Calculated properties

Compound & Space group & System & Method & Result & measured \\
\hline
LiZrSiAs & P4/nmm & - & r2SCAN & ΔH_f -0.9 eV/atom & - \\
TaRuP & F-43m & - & r2SCAN & magnetic moment 0.0 μ_B/atom & - \\
pyrochlore Hg2Ta2O7 & - & - & r2SCAN & electronic part of the relative permittivity (ε_el) 6.14 & - \\
rhombohedral Al4C3 & R-3m & at 5 GPa & PBE & mean atomic volume 11 Å³ per atom & Al4C3 (R-3m) at ambient pressure: volume 11.42 Å³/atom (diffraction) \\
γ-CuBr & F-43m & - & PBEsol & directionally averaged hole effective mass (harmonic mean) 0.358 m0; G_H 12.09 GPa; Young's modulus E in the Hill approximation 33.81 GPa; elastic modulus C11 64.35 GPa; elastic modulus C12 51.11 GPa & hole mass 1.4 m_e, C11 43.5 GPa, C12 34.9 GPa \\
SrAsBr & P2_1/m & - & r2SCAN+rVV10 & mean atomic volume 27 Å³ per atom & - \\
NaZr2Se3Br3 & P31m & - & r2SCAN+rVV10 & magnetic moment 0.0 μ_B/atom & - \\
NaLaZr2O6 & Pmc21 & - & r2SCAN & magnetic moment 0.0 μ_B/atom & - \\
Co2Ga2S5 & C2 & - & r2SCAN & computed smallest direct band-gap energy E_g,dir 1.49 eV & - \\
Er2Rh3Si & R-3m & no spin & PBE & bulk modulus K 148 GPa & - \\
LaPO4 & I41/amd & - & PBEsol & bulk modulus K 124 GPa & LaPO4 (P21/c): bulk modulus 125 GPa (single crystal, high-pressure single-crystal X-ray diffraction) \\
NaCaBN2 & I4mm & - & r2SCAN & ΔH_f -1.1 eV/atom & - \\
HfSeS & P3m1 & - & HSE06 & computed smallest direct band-gap energy E_g,dir 2.46 eV & - \\
Rb3I2 & R-3m & - & r2SCAN & smallest principal value of ħω_p 0.06 eV; flat-surface absorptance averaged over the solar spectrum 78 %; localised surface plasmon Q factor (−ε_1/ε_2) for 633 nm light 0.03; spectral reflectance at 633 nm 17 %; absolute reflectance anisotropy between polarizations at 633 nm 48 points; E_p,mid/E_p,max of the three principal plasma energies 1 & - \\
Cu2Al3 & P-3m1 & +2% biaxial strain in the (0001) plane & PBEsol & DOS within ~0.2 eV of E_F 0.282 states/eV per atom; ħω_p (directional average) 6.086 eV; ab-plane unscreened plasma frequency 6.364 eV; intraband plasma energy for polarisation parallel to the c axis 5.489 eV; direction-averaged ρλ 12.58 10⁻¹⁶ Ω m²; (ρλ)_ab 11.62 10⁻¹⁶ Ω m² & - \\
Na5Cr2Nb3O10 & P-6m2 & - & r2SCAN & highest magnetic moment on any atom 2.41 μB; saturation magnetisation μ_0M_s 0.00 T; energy of the lowest non-ferromagnetic order relative to the ferromagnetic state -35 meV per magnetic atom & - \\